Computed values

When hole carriers in scheelite-type zirconium silicate is calculated with r2SCAN with spin–orbit coupling, the thermoelectric power at 600 K and a carrier density of 1e+18 cm⁻³ is 802 μV/K, the thermoelectric power at 600 K and a carrier density of 1e+19 cm⁻³ is 604 μV/K, the thermoelectric power at 600 K and a carrier density of 1e+20 cm⁻³ is 406 μV/K and the thermoelectric power at 600 K and a carrier density of 1e+21 cm⁻³ is 216 μV/K. We ran r²SCAN on the (001) surface of CaZrSi2O7 (space group C2) (ending in half a plane of O over Si, from the bulk band edges) and found that its surface ionization potential (IP) is 10.42 eV. We ran r2SCAN+rVV10 on MgH6S4O16 (space group P2_1/c, monoclinic) and found that its single-crystal elastic constant C11 is 49.3 GPa, its single-crystal elastic constant C12 is 29.5 GPa, its single-crystal elastic constant C13 is 8.9 GPa, its single-crystal elastic constant C22 is 73.6 GPa, its single-crystal elastic constant C23 is 10.6 GPa and its single-crystal elastic constant C33 is 25.7 GPa. Experimentally, Pt3Mg (Pm-3m) has a formation enthalpy of -178 kJ/mol (powder, 298 K, solution calorimetry in tin). Experimentally, Pt3Mg (P4/mmm) has a volume of 14.00 Å³/atom (diffraction). When Pt3Mg (space group Pm-3m, cubic) (compare: mixture) is calculated with PBEsol, the PBEsol equilibrium volume is 14.94 Å³ per atom and the PBEsol formation energy is -0.569 eV per atom. We ran r²SCAN on In6PtCa2 (space group P-3m1, trigonal) and found that its product of resistivity and electron mean free path along the least favourable axis is 17.4 ×10⁻¹⁶ Ω m². We ran r²SCAN on the (010) face of olivine-type GaYCaO4 (terminated by half a layer of Ca, with O beneath) and found that its filled surface-state position with respect to the VB maximum is 0.65 eV, its depth of empty surface states below the conduction band minimum is 0.28 eV and its half the trace of the surface stress tensor (tensile positive) is 0.9 N/m. We ran r²SCAN on Ag5YS4 (space group Immm, orthorhombic) and found that its conduction-band density-of-states effective mass is 0.19 m_0, its conduction-band effective DOS at 300 K is 2e+18 per cm³, its gap to the next-higher conduction band is 1.45 eV, its hole mass is 0.83 m_0, its hole density-of-states effective mass is 1.1 m_0 and its valence band effective density of states Nv at 300 K is 3.1e+19 per cm³. We ran r2SCAN with HSE06 band edges on an Al_Sn center in ordered ZnSn0.5Si0.5As2 (space group I-4, tetragonal) (in the growth that favours it most) and found that its ΔHf (EF = E_VBM + Eg/2) is -0.16 eV. When Hg2Cu3Nb4 (space group I4/mmm, tetragonal) is calculated with r²SCAN, the theoretical band gap Eg is 0.00 eV. When Ni2InSn (space group Pmm2) is calculated with r²SCAN, the N(EF) is 0.52 per eV per atom. We ran r2SCAN+U+rVV10 on RbTlWCl6 (space group P-31c) and found that its average electron effective mass is 5.20 m_0. We ran r2SCAN+rVV10 on melt-quenched amorphous Ta2O5-Al2O3-TiO2 (29.1 mol% TiO2 and 24.8 mol% Al2O3, balance Ta2O5) (remark: a learned potential made the glass) and found that its density d is 6.12 g/cm³. We ran r²SCAN on MgHfPd4Zn2 (space group P4/mmm) and found that its shear modulus μ is 27.8 GPa, its Young's modulus is 78.3 GPa, its lateral contraction ratio ν is 0.41, its ρ_calc is 10.2 g/cm³, its bulk modulus B is 145 GPa and its A^U is 18. We ran r2SCAN+rVV10 on La2O2Se (0001) [P-3m1] covered by Nb (111) [Im-3m] and found that its minimum interfacial distance is 2.05 Å and its interface dipole potential step ΔV is 1.51 eV. We ran HSE06 on In substituting for Ge at the TiGe2(010)/Ge(001) interface (1.24×10¹⁴ per cm²) (remark: an idealized interface; the same calculation in r2SCAN failed its lab check) and found that its n-type Schottky barrier height is 0.68 eV and its p-type SBH is 0.07 eV. We ran r²SCAN on SrAg3Al (space group Cmcm) and found that its bare intraband plasma frequency ħω_p is 4.13 eV, its smallest principal Drude plasma energy ħω_p is 3.22 eV, its energy of the lowest plasmon mode is 8.12 eV, its localized surface plasmon resonance quality factor −ε1/ε2 at 633 nm is 0.92, its solar absorptance αs (opaque) is 29 % and its fraction of daylight transmitted by a 10-nm-thick film is 34 %.